First-principles data

Calculations on rock-salt ZrC (space group Fm-3m) with GGA-PBEsol yield a volume of 12.7 Å³ per atom. Measurements on it find a volume of 12.98 Å³/atom (298 K, diffraction).
With r2SCAN + spin-orbit coupling, we obtain for conduction electrons in La2O7Pt2 (space group Fd-3m, #227) (remark: The undoped crystal's own electrons and holes change the coefficient by 10 μV/K or more up to 10¹⁸ per cm³ at 900 K, and the second set's often at heavier doping and lower temperature too. Those values hang on the gap, and on giving electrons and holes the same relaxation time. r2SCAN usually makes a gap too narrow. HSE06 gives these bands a gap of 2.43 eV) a highest power factor over relaxation time (300 K) of 8.1 ×10¹⁰ W/(m K² s), a highest power factor over relaxation time (600 K) of 21 ×10¹⁰ W/(m K² s) and a highest power factor over relaxation time (900 K) of 33 ×10¹⁰ W/(m K² s).
Calculations on Ag3CuZn4Ge2Si2Te12 (space group P1) with r2SCAN with the gap of HSE06, with independent particles yield a highest principal refractive index at 1550 nm of 3.11.
Calculations on CaSrSeTe (space group R3m) with WC yield a volume of 30.6 Å³ per atom.
Calculations on the (11-20) surface of TiTa2WN4 (space group P3m1) (5.8 Å film) with HSE (remark: doubtful: it includes the strain energy of another functional's geometry) yield a surface energy of 3.14 J/m².
With r²SCAN, we obtain for Ni4Pt5Rh (space group P4/mmm, #123) a states at Fermi level with spin-orbit coupling of 1.03 per eV per atom and a cohesive energy with spin-orbit coupling of 5.03 eV/atom.
Calculations on ClCs4FTe (space group P2_1/m, #11) with r2SCAN+rVV10 yield a field gradient Vzz (Te) of -2.84 ×10²¹ V/m², a field gradient's asymmetry (Te) of 0.93, a field gradient Vzz (Cl) of -1.58 ×10²¹ V/m², a field gradient's asymmetry (Cl) of 0.08, a quadrupole coupling size (Cl) of 3.12 MHz and a highest NQR line (Cl) of 1.56 MHz.
With r²SCAN, we obtain for GaNi2Sc2 (space group C2/c, #15) a volume of 15.8 Å³ per atom.
Calculations on bromine vacancy (v_{Br}) diffusion in rock-salt potassium bromide (charge state +1) with r²SCAN yield a migration barrier (one hop, over the shortest distance, 4.67 Å) of 0.68 eV.
With GGA-PBEsol, we obtain for B2FeInO6 (space group R-3, #148) (-1% uniaxial strain along [11-20]) (remark: not the ground state) a lowest optical phonon at the zone centre (negative if imaginary) of 167.7 cm⁻¹.
Calculations on BaCa2MgO8Si2 (space group P-3, #147) with r²SCAN yield a lattice thermal conductivity in its best direction at 300 K by the Boltzmann equation in r2SCAN of 3.80 W/(m K).
Calculations on In on Hf's site next to Y on Hf's site in monoclinic HfO2 (space group P21/c) with r²SCAN (remark: the host may rearrange around In_Hf–Y_Hf(0)) yield a metastable transition level above valence band (0/-1) of 0.45 eV.
Calculations on CuNNi3 (space group Pm-3m, #221) with r²SCAN yield a field gradient Vzz (Ni) of 5.27 ×10²¹ V/m², a field gradient's asymmetry (Ni) of 0.00, a quadrupole coupling size (Ni) of 20.6 MHz, a highest NQR line (Ni) of 10.3 MHz, a field gradient Vzz (Cu) of 0.00 ×10²¹ V/m² and a field gradient Vzz (N) of 0.00 ×10²¹ V/m².
With r²SCAN, we obtain for Ru6ScZr5 (space group Cmmm, #65) a states at the Fermi level of 0.23 per eV per atom.
With r2SCAN+rVV10, we obtain for As2O6ThTl2 (space group C2/m, #12) an electrons per atom (filled shells, Th 5f) of 0.7, a band centre from the valence band top (filled shells, Th 5f) of -3.05 eV, an electrons per atom (filled shells, As 4s) of 1.2, a band centre from the valence band top (filled shells, As 4s) of -7.47 eV, an electrons per atom (filled shells, As 4p) of 1.8 and a band centre from the valence band top (filled shells, As 4p) of -4.22 eV.
With HSE, we obtain for AsAuCa (space group Cmcm, #63) a calculated band gap of 0.00 eV.